Computed values

hybrid DFT (HSE06) gives TaMoO₄ (100) (Cmmm) (10.4-Å-thick slab) a WF of 4.1 eV.
HSE06 with spin–orbit coupling gives the Ga₀.₁₂₅Al₀.₈₇₅N/AlN heterojunction on a (0001) AlN substrate a conduction band offset ΔEc (positive if lower in Ga0.125Al0.875N) of 0.272 eV, a theoretical bandgap of Ga0.125Al0.875N of 5.33 eV and a theoretical bandgap of AlN of 5.64 eV.
DFT (r2SCAN) predicts that BaNi₂S₄ (P2₁/m) has an E_f of -1.0 eV per atom.
r2SCAN+U, without spin-orbit coupling, over all directions predicts that double perovskite Lu₂CoMnO₆ has an electron band mass of 2.68 m0.
DFT-PBEsol predicts that La₂PtPdP₂ (P6̄m2) (ε_biax = -1% in the (0001) plane) has a volume of 20 Å³/atom.
r2SCAN+rVV10 predicts that P6/mmm SrAg5(0001) on R-3c NaNO3(0001) has a shortest interatomic distance across the interface of 2.24 Å and an interface dipole potential step ΔV of 0.131 eV.
r2SCAN+U gives SrFe₃O(PO₄)₃ (P2₁/m) an energy separation between the spin-up and spin-down valence band maxima of 0.08 eV and an E_CBM(opposite spin) − E_CBM of 0.65 eV.
r2SCAN+D3(BJ) predicts that Nb4Si3GeTe4 (I-42m) (remark: without LO-TO splitting) has a highest optical phonon frequency at Γ of 425 1/cm.
DFT (r2SCAN) gives Ba₂Ir₃O₈ (C2/m) a m*_DOS (electrons) of 7.3 m0, an electron effective density of states (Nc) at 300 K of 4.9e+20 cm^-3, an E(next same-spin CB) − E(lowest CB) of 0.05 eV, a hole effective mass of 3.1 m0, a mdh* of 4.6 m0 and a Nv at 300 K of 2.5e+20 cm^-3.
the Boltzmann equation for a metal (on r2SCAN's electron-phonon coupling, with PBEsol's spin-orbit correction) gives La2SbO (P4/nmm) a r2SCAN electron mean free path at 300 K, including any spin-orbit correction of 5.2 nm, an intrinsic (phonon-limited) resistivity ρ at 300 K of 46.86 μΩ-cm, an electrical resistivity of a square nanowire 8 nm wide at 300 K (r2SCAN, with any SOC correction) of 44.3 μΩ-cm, a Drude relaxation time at 300 K (r2SCAN, with any spin-orbit correction) of 10.1 fs, a r2SCAN electrical resistivity anisotropy ratio (max/min, including any SOC correction) of 7.97 and an electrical resistivity due to phonon scattering at 300 K in the direction of highest conductivity (r²SCAN plus any spin-orbit coupling correction) of 33.20 μΩ-cm.
r2SCAN+rVV10 predicts that Rb₂PbHg₂Se₄ (C2/m) has a Bader volume averaged over Rb sites of 28.8 Å^3, a Bader volume averaged over Pb sites of 25.0 Å^3, a Bader volume averaged over Hg sites of 24.8 Å^3 and a Bader volume averaged over Se sites of 35.8 Å^3.
r2SCAN with HSE06 band edges predicts that a V_Se center in beta-Ga₂Se₃ (site 4a: 0.13 0.41 0.36) has an ε(2+/0) − Ev of 0.15 eV, an Ec − ε(2+/0) of 1.96 eV, an ε(0/−) − Ev of 1.79 eV, an Ec − ε(0/−) of 0.31 eV, an ε(−/2−) − Ev of 1.85 eV and an Ec − ε(−/2−) of 0.26 eV.
PET-OMat, harmonic, on a structure that the potential relaxed and DFT didn't gives Cu₃Zn₂O₅ (C2) a MLIP-predicted lowest ω_opt(Γ) (< 0 if imaginary) of 20 1/cm, a highest Γ-point phonon frequency without LO-TO splitting (machine-learning potential) of 566 1/cm, a lowest cell-doubling zone-boundary phonon frequency (MLIP, imaginary modes shown as negative) of 10 1/cm, a MLIP minimum phonon frequency ω_min (negative if imaginary, otherwise 0) of 0 1/cm, a MLIP maximum phonon frequency of 612 1/cm and a MLIP-predicted mean phonon wavenumber of 295 1/cm.
r2SCAN+U+rVV10 predicts that Rb2VI2Cl4 (I4/mmm) has a modulus of the V atomic spin moment with SO coupling of 1.03 μ_B and a spin contribution to the total magnetic moment with SOC of 1.01 μB per formula unit.
hybrid DFT (HSE06) predicts that LiBH₃ (C2/m) has a theoretical direct gap Eg^dir of 6.54 eV and a theoretical band gap including spin-orbit coupling of 6.23 eV.
DFT (r2SCAN) predicts that Nb₁₄RuPd (Cmmm) has a mean Bader effective charge QB of Nb of 0.19 e, a mean Bader effective charge QB of Ru of -1.36 e and a mean Bader effective charge QB of Pd of -1.28 e.
DFT (r2SCAN) predicts that HfAuGe₂ (P4/nmm) has an ε2 at 0.5 eV excluding the intraband (Drude) term of 54, an ε2 at 0.75 eV excluding the intraband (Drude) term of 57, an ε2 at 1 eV excluding the intraband (Drude) term of 52, an ε2 at 1.25 eV excluding the intraband (Drude) term of 38, an ε2 at 1.5 eV excluding the intraband (Drude) term of 29 and an ε2 at 2 eV excluding the intraband (Drude) term of 23.
DFT (r2SCAN) predicts that CuZnRhO₄ (Imma) has a square root of the a-axis mean-square displacement of Cu at 298 K of 0.062 Å, a Cu rms displacement from equilibrium along b, ⟨u_b²⟩^(1/2), at 298 K of 0.066 Å, a u_rms,∥c(Cu, 298 K) of 0.065 Å, a square root of the a-axis mean-square displacement of Zn at 298 K of 0.075 Å, a Zn rms displacement from equilibrium along b, ⟨u_b²⟩^(1/2), at 298 K of 0.075 Å and a u_rms,∥c(Zn, 298 K) of 0.076 Å.
hybrid DFT (HSE06) predicts that ordered Ba₀.₅Sr₀.₅CaZnTe₃ (Amm2) has a theoretical VBM–CBM gap of 2.2 eV.
DFT (r2SCAN) gives VO₂ (Pbca) a bulk modulus B0 of 211 GPa. Experimentally, VO2 (monoclinic M1, P21/c) has a bulk modulus of 213 GPa (300 K, high-pressure powder XRD).
DFT (r2SCAN) predicts that YPt₆Zn (P4/mmm) has an intensity reflection coefficient at 450 nm of 65 %, an intensity reflection coefficient at 550 nm of 57 %, an intensity reflection coefficient at 633 nm of 51 % and an intensity reflection coefficient at 650 nm of 51 %.
r2SCAN+rVV10 with HSE06 band edges gives O on P's site in BaP4Te2 (Pnma) (site 4c at 0.1 0.25 0.67, in the growth that favours it most) (remark: further charges may be stable) a defect formation energy of the +1 charge state for EF at the valence band edge of 1.47 eV, a defect formation energy of the 0 charge state for EF at the valence band edge of 2.26 eV and a defect formation energy of the -1 charge state for EF at the valence band edge of 2.88 eV.
r2SCAN+rVV10 gives ScAgPo₂ (P3̄m1) (T = 300 K) a size of cubic forces relative to harmonic forces in per cent for classical thermal motion of 24, a percent 4-phonon contribution to τ⁻¹ of heat-carrying phonons of 21 and a coherences' conductivity κC as a percentage of total lattice thermal conductivity of 13.
r2SCAN+rVV10 gives Ba₂ZnAsN (P2₁/m) an E_f of -1.0 eV per atom.
rev-vdW-DF2 gives Pt3PdSe8 (R-3m) a volume of 22 Å³/atom.
PET-OMAD-S (machine-learned potential) gives Cu₃AlGa₂S₆ (C2/m) a bulk modulus B0 of 75 GPa.
hybrid DFT (HSE06) predicts that MoPt₂Ag (P4/mmm) has a bulk modulus B0 of 202 GPa.
DFT (r2SCAN) predicts that NpRu2RhB2 (Cmmm) has a volume magnetization μ0M of 0.51 T and a spin polarisation at the Fermi level of 60 %.
vdW-DF3-opt1 gives Au₄GeBi₂ (P2₁/m) an electronic density of states near the Fermi level (within about 0.4 eV) of 0.404 states/eV per atom.
DFT (r2SCAN) predicts that Ga₈As₇N (F4̄3m) has a formation energy E_f of the most favorable swap defect between two different elements of 2.10 eV.
DFT (r2SCAN) predicts that La₆PdSn₂ (P6̄2m) has a principal EFG component Vzz at the Pd site of 10.0 ×10²¹ V/m², a η of the EFG at Pd of 0.27, a size of the Pd NMR quadrupolar coupling CQ of 160 MHz, a highest Pd NQR frequency of 47.3 MHz, a principal EFG component Vzz at the Sn site of 3.15 ×10²¹ V/m² and a η of the EFG at Sn of 0.32.
DFT (r2SCAN) gives MnFeAl (P4/nmm) a mean energy for a set of vacant lattice sites of 1.22 eV.